Simulation summary

We ran DFT-r2SCAN on Ti2Rh3Ir3 intermetallic (space group Pmmm) (remark: metallic, and in good metals electrons carry most of the heat) and found that its Pugh's ratio B/G is 1.75, its P-wave velocity VP is 5.90 km s⁻¹, its shear wave velocity is 3.36 km s⁻¹, its vm is 3.74 km s⁻¹, its Debye temperature (ΘD) is 460 K and its minimum lattice contribution to the thermal conductivity is 1.2 W/mK.
We ran DFT-HSE06 on a vanadium atom occupying a Mn lattice site in tetragonal manganese mononitride (sublattice concentration 1/16) and found that its substitution energy E_sub is -1.77 eV.
When the point defect Ti_{Al} in Ca3Al2Si3O12 garnet is calculated with r2SCAN with HSE06 band edges, the E_ZPL (hole capture, initial charge 0) is 4.06 eV, the reorganisation energy λ for hole capture by a centre of charge 0 is 1.02 eV, the avg. phonon energy (h⁺ capture at q = 0) is 96 meV, the lower bound to the Huang-Rhys S factor for hole capture at a centre in charge state 0 is 10.6, the classical barrier height Eb for nonradiative h⁺ capture at q = 0 is 2.25 eV and the luminescence band maximum for radiative capture of a hole by the defect with charge 0 is 3.04 eV.
We ran r2SCAN+rVV10 on Y5BTe4 (space group I4) and found that its average Bader volume of Y is 16.9 Å³, its average Bader volume of B is 28.8 Å³ and its average Bader volume of Te is 39.9 Å³.
We ran r2SCAN+U on nickel palladium oxide (NiPdO3) (space group C2/c) and found that its largest spin magnetic moment in an atom-centered sphere is 1.58 μ_B, its average spin splitting in the highest 1 eV of occupied states is 0.053 eV, its mean spin-splitting energy over the first 1 eV of the unoccupied bands is 0.035 eV and its relative energy of the lowest-lying non-altermagnetic spin structure (lowest altermagnet taken as zero) is 0.4 meV per magnetic atom.
We ran PET-OMat-S (machine-learned potential) on MnNi6Ga intermetallic (space group P-6m2) and found that its compression modulus is 164 GPa.
When TlCaTiBr6 (space group C2/c) is calculated with r2SCAN+U+rVV10, the valence band effective density of states Nv at room temperature is 2e+20 cm^-3, the valence-band separation Ev1 − Ev2 within the VBM spin channel is 0.00 eV and the energy spacing ΔE between the α- and β-spin valence-band tops is 0.43 eV.
When CaPt4Au8 intermetallic (space group C2/m) is calculated with DFT-PBEsol, the electronic DOS in a window of about ±0.4 eV centered on the Fermi energy is 0.471 states/eV per atom.
When the (100) face of Ba3Mg7In4 intermetallic (space group C2/m) (Ba-terminated, with Mg beneath) is calculated with DFT-r2SCAN, the surface energy σ is 0.61 J m⁻².
When Al9PbBi2Sb7Te (space group R3m) (temperature: 300) is calculated with DFT-r2SCAN, the r2SCAN-BTE phonon thermal conductivity at room temperature, maximised over all directions is 8.37 W/mK, the isotropic average of the lattice thermal conductivity tensor at room temperature without isotopic disorder (phonon Boltzmann equation, r2SCAN meta-GGA) is 6.18 W/mK, the 4-phonon to total scattering rate ratio for heat-carrying modes (phonon BTE, r2SCAN, 300 K) is 23.3 %, the phonon mean free path at which the normalized cumulative κL reaches 0.5 (BTE with r2SCAN, T = 300 K) is 41.5 nm, the BTE-calculated LTC along the a axis at room temperature using r2SCAN is 8.37 W/mK and the component of the lattice thermal conductivity tensor along b at room temperature (DFT-r2SCAN, BTE) is 8.37 W/mK.
When wurtzite ZnS (space group P63mc) is calculated with DFT-PBEsol, the compression modulus is 79 GPa. As measured, it has a bulk modulus of 76 GPa (single crystal).
We ran DFT-r2SCAN on Rb2LiGaF6 (space group R-3m) and found that its optical permittivity ε_opt is 2.14, its ionic contribution to the dielectric constant is 4.96, its n is 1.46, its birefringence δ is 0.001, its normal-incidence reflectance below the band gap is 0.035 and its electronic contribution to the polarizability is 9.20 Å³ per formula unit.
We ran DFT-r2SCAN on the (101) face of U3Si2C2 (space group I4/mmm) (Si-terminated, with C beneath) and found that its surface energy σ is 1.91 J m⁻².
We ran DFT-r2SCAN on barium iridium oxide (Ba2Ir3O9) (space group I23) and found that its rms atomic displacement of barium per Cartesian direction at 0 K is 0.039 Å, its rms atomic displacement of iridium per Cartesian direction at 0 K is 0.026 Å and its rms atomic displacement of oxygen per Cartesian direction at 0 K is 0.054 Å.
When the Cs2PtC2 (11-20)/niobium pentoxide (111) interface is calculated with r2SCAN+rVV10, the work of separation is 0.727 J m⁻², the minimum interfacial distance is 2.46 Å and the interface dipole barrier is -2.24 eV.
When tin telluride (Sn5Te6) (space group R-3m) is calculated with HSE06+D3, the relative weight of the four-phonon channel in the scattering of phonons that carry heat, from HSE06-based Boltzmann transport at room temperature is 8.7 %, the Λ50 at room temperature (phonon BTE, HSE06) is 21.5 nm and the HSE06 gain in phonon thermal conductivity at room temperature on removing isotope scattering is 1.2 %.
We ran DFT-r2SCAN on lanthanum yttrium plutonium sulfide (LaY2PuS4) (space group P2/m) and found that its modulus of the Pu atomic spin moment with SO coupling is 4.91 μ_B.
When V_{O}–N_{O} in zircon-type hafnium(IV) silicate is calculated with DFT-HSE06 (remark: the host may rearrange around N_O–v_O(+6); N_O–v_O(+6) may not be converged), the net spin moment at charge +6 is 1 μ_B.
We ran DFT-HSE06 on Na2Nb2Se3O (space group P3m1) and found that its calculated bandgap energy is 1.05 eV.
When scandium iridium oxide (Sc3IrO6) (space group R-3) is calculated with DFT-r2SCAN, the compression modulus is 197 GPa.
When electrons in Na3Sn2ClF6 (space group R-3c) is calculated with r2SCAN+SOC, the Seebeck coefficient at room temperature and a carrier concentration of 1e+18 cm⁻³ is -593 μV/K, the Seebeck coefficient at room temperature and a carrier concentration of 1e+19 cm⁻³ is -394 μV/K, the Seebeck coefficient at room temperature and a carrier concentration of 1e+20 cm⁻³ is -197 μV/K and the Seebeck coefficient at room temperature and a carrier concentration of 1e+21 cm⁻³ is -48 μV/K.
When dysprosium rhenium oxide (Dy3ReO7) (space group C2221) (for T = 600 K) is calculated with DFT-r2SCAN, the third- to second-order force ratio F3/F2 in percent at classical thermal displacements is 21, the four-phonon share of heat-carrying phonon scattering in per cent is 20 and the percentage contribution of tunneling to thermal conductivity is 39.
When P63/mmc Cr2AlC(10-10) on I4/m Ti5Se4(110) is calculated with r2SCAN+rVV10, the work of separation is 0.968 J m⁻², the minimum interfacial distance is 2.34 Å and the Φ(film) − Φ(substrate) is 0.822 eV.
We ran r2SCAN+rVV10 with HSE06 band edges on N on S's site in wurtzite CdS (space group P63mc) and found that its number of unpaired electrons in the +2 charge state is 1, its number of unpaired electrons in the +1 charge state is 0.00, its number of unpaired electrons in the 0 charge state is 1 and its number of unpaired electrons in the -1 charge state is 0.00.
When scandium niobium nitride (ScNbN2) (space group R-3m) is calculated with DFT-r2SCAN, the average volume per atom is 10.9 Å3/atom.
When L12 trinickel aluminide (uniaxially strained by +2% along [001]) is calculated with DFT (LDA), the min. optical phonon freq. at Γ (imag. as negative) is 214.2 cm-1.
We ran DFT-r2SCAN on La5Pd2Au2 intermetallic (space group Cmce) and found that its first-neighbor distance r(Pd–Pd) is 2.85 Å, its La–Pd nearest-neighbor distance is 3.05 Å and its La–Au nearest-neighbor distance is 3.12 Å.
When the point defect V_{Be} (q = 0) in rubidium beryllium arsenide (RbBe4As3) (space group P4/mmm) (32-site supercell, all Δμ = 0 relative to the elemental phases) is calculated with r2SCAN+D3(BJ)-ATM (remark: doubtful), the energy of formation is 1.10 eV.
When a two-dimensional crystal of PtPdTe3S (space group P3m1) (N = 2 layers) is calculated with rVV10, the cleavage energy Ecl is 0.92 J m⁻².
When calcium scandium aluminum sulfide (Ca2ScAlS5) (space group Cmc21) is calculated with DFT-r2SCAN, the average volume per atom is 21.1 Å3/atom.
We ran HSE06+SOC on free carriers (electrons) in Sc(NH3)Cl3 (space group P-1) and found that its Seebeck coefficient at room temperature and a carrier concentration of 1e+18 cm⁻³ is -699 μV/K, its Seebeck coefficient at room temperature and a carrier concentration of 1e+19 cm⁻³ is -501 μV/K, its Seebeck coefficient at room temperature and a carrier concentration of 1e+20 cm⁻³ is -304 μV/K and its Seebeck coefficient at room temperature and a carrier concentration of 1e+21 cm⁻³ is -112 μV/K.
When CdAlSbS (space group R3m) is calculated with r2SCAN+rVV10, the lowest hole effective mass in any crystal direction is 0.31 m_e, the hole effective mass in the heaviest direction is 2.44 m_e, the depth of the highest opposite-spin valence state below the valence band maximum is 0.00 eV and the VB1–VB2 splitting at the VBM is 0.00 eV.